First-principles data

According to r2SCAN+rVV10, the trigonal BaMg2Sb2 (10-11)/orthorhombic Si2N2O (010) interface has an interface separation energy of 1.68 J/m2, a minimum distance across the interface d_min of 2.03 Å and an interface dipole Δ of -1.35 eV. At the r2SCAN0 level, Br1 Cs1 I2 Pb1 [Pnma] (geometry from r2SCAN plus rVV10 nonlocal correlation) shows a calculated bandgap energy of 3.23 eV. At the r2SCAN+rVV10 level, Ti(N3)Cl3 [P-1] shows an effective mass of electrons of 11.00 m₀. According to hybrid DFT (HSE06), ordered InGaS2.5Se0.5 [C2] (remark: without LO-TO splitting) has a highest-frequency Γ mode without LO–TO splitting of 353 cm⁻¹. At the DFT (PBEsol) level, O6 Pb2 Sb1 Y1 [Fm-3m] (fixed Ba2YSbO6 cell) shows a photon energy at which the absorption coefficient reaches 10 μm⁻¹ of 3.248 eV, a R at 589 nm of 22.29 %, an index of refraction at 589 nm of 2.789, an Im(ñ) at 589 nm of 0.000, an index of refraction at 193 nm of 1.530 and an Im(ñ) at 193 nm of 1.645. At the DFT (r2SCAN) level, O8 Pb1 V2 Zr1 [P-3m1] shows a Pb 6s electron count per atom (filled states) of 1.9, a normalized first moment of the occupied Pb 6s projected density of states about the VBM of -5.20 eV, a Pb 6p electron count per atom (filled states) of 0.7, a normalized first moment of the occupied Pb 6p projected density of states about the VBM of -2.97 eV, a Zr 4d electron count per atom (filled states) of 1.7 and a normalized first moment of the occupied Zr 4d projected density of states about the VBM of -3.22 eV. At the DFT (r2SCAN) level, epsilon-Mn4N (remark: without LO-TO splitting) shows a highest-frequency Γ mode without LO–TO splitting of 599 cm⁻¹. According to DFT (r2SCAN), the (100) surface of In1 Ni2 Sc2 [P4/mbm] (terminated by Sc over Ni) has a work function Φ of 3.37 eV. According to DFT (r2SCAN), CuAuIn2S4 [Fmm2] (at 300 K) has a lattice contribution to the thermal conductivity of 2.8 W/mK, an isotopically pure κph of 2.9 W/mK, a polycrystalline lattice thermal conductivity (100 nm grain size) of 1.9 W/mK, a lattice thermal diffusivity (D_lat) of 1.7 mm²/s, a CV of 1.67 MJ/(m³ K) and a heat-capacity-weighted mean anharmonic linewidth relative to frequency (%) of 2.3. At the DFT (r2SCAN) level, the chlorine interstitial in Ni7 Pt1 Si8 [P-1] shows a V(host + one Cl atom) − V(host) of 24.2 Å^3 and a change in total magnetic moment of the cell on adding one Cl atom of 0.00 μ_B. At the r2SCAN with HSE06 band edges level, TaB2 deposited on AlP (110) (remark: this method failed a lab check: a barrier's change between two contacts on one III–V crystal; this method failed a lab check: a barrier's change between two nitrides or other such compounds on Si or Ge) shows a ΦBn of 0.613 eV and a ΦBp of 1.65 eV. According to PET-MAD-S 1.6 (machine-learned potential), chalcopyrite CuGaSe2 [I-42d] has an atomic volume of 21.9 Å³ per atom. As measured, it has a volume of 21.76 Å³/atom (293 K, diffraction). According to r2SCAN+rVV10, K2NaNpBr8 [P2/m] has a hole eff. mass (c direction) of 6.9 m₀. According to r2SCAN+rVV10, the (10-11) surface of Ba1 Ca2 Se3 [P-3m1] (terminated by half a layer of Se over Ca, Se and Ba) has a surface relaxation Δz of the outer Se atoms (relative to the slab center, outward positive) of -0.13 Å. According to rVV10+SOC, fluorite-type PtAl2 (remark: without LO-TO splitting) has a highest-frequency Γ mode without LO–TO splitting of 275 cm⁻¹. According to hybrid DFT (HSE06), F6 H1 Hg1 Rb1 [P-1] has a calculated smallest valence-to-conduction band separation at the same k-point of 2.72 eV, a calculated band gap in the presence of spin-orbit coupling of 2.77 eV and a calculated spin-orbit-corrected direct band-gap energy of 2.78 eV. According to r2SCAN+rVV10, CsAg3Ca4Br12 [Im-3] has an average QTAIM atomic volume of Cs of 37.0 Å^3, an average QTAIM atomic volume of Ag of 24.2 Å^3, an average QTAIM atomic volume of Ca of 13.5 Å^3 and an average QTAIM atomic volume of Br of 37.4 Å^3. At the r2SCAN+rVV10 level, Al1 Si1 Te1 [R-3m] shows a shortest Si–Si distance of 2.42 Å, an Al–Si nearest-neighbor distance of 2.43 Å and an Al–Te nearest-neighbor distance of 2.64 Å. At the DFT (r2SCAN) level, Cu2 In1 Pd6 [C2/m] shows an average Bader charge of Pd of -0.21 e, an average Bader charge of Cu of 0.23 e and an average Bader charge of In of 0.80 e. According to DFT (r2SCAN), Ba4 O12 Sc3 U1 [Im-3m] has a volume-normalized absorption cross section of a small nanosphere in water (400–700 nm) of 2.1 μm²/μm³ and a volume-normalized absorption cross section of a small nanosphere in water (700–1350 nm) of 2.7 μm²/μm³. According to r2SCAN+SOC, electrons in CuBSe2 [C2/m] (remark: The undoped crystal's own electrons and holes change the coefficient by 10 μV/K or more up to 10²¹ per cm³ at 300 K, up to 10²¹ at 600 K and up to 10²¹ at 900 K, and the second set's often at heavier doping and lower temperature too. Those values, of which some even have their sign reversed, hang on the overlap, and on giving electrons and holes the same relaxation time. r2SCAN can close a real gap) has a Seebeck coefficient (1e+18 cm⁻³ doping, 300 K) of 12 μV/K, a Seebeck coefficient (1e+19 cm⁻³ doping, 300 K) of 12 μV/K, a Seebeck coefficient (1e+20 cm⁻³ doping, 300 K) of 11 μV/K and a Seebeck coefficient (1e+21 cm⁻³ doping, 300 K) of -9 μV/K. According to DFT (r2SCAN), B4 U1 W1 [Cmmm] ((001)-plane biaxial strain: +3%, cell clamped out of plane) has a calculated bandgap energy of 0.00 eV. According to DFT (PBEsol), ZrNbSb [I4/mmm] (+2% biaxial strain in the (100) plane, other dimensions held) has a calculated bandgap energy of 0.00 eV. According to DFT (PBEsol), RuRh3Al4 [P4/mmm] has an atomic volume of 13.1 Å³ per atom.